Computed values

CaSrIBr₃ (space group Pc, No. 7) was studied in r2SCAN+rVV10, where its volume equals 33.5 Å³ per atom.

Within EAM (force field), Cu (+3% uniaxial strain along [111]) is found to have a volume of 12.0 Å³ per atom. Experiment gives unstrained Cu (Fm-3m) a volume of 11.81 Å³/atom (diffraction).

Within DFT-r2SCAN, CaCN2 (space group R-3m) is found to have a volume of 14.5 Å³ per atom. In the lab, CaCN2 (R-3m) shows a volume of 14.54 Å³/atom (diffraction).

B2 PdBe (space group Pm3̄m, No. 221) was studied in DFT-PBEsol, where its volume equals 10.9 Å³ per atom. In experiments on it, the volume is 11.13 Å³/atom (diffraction).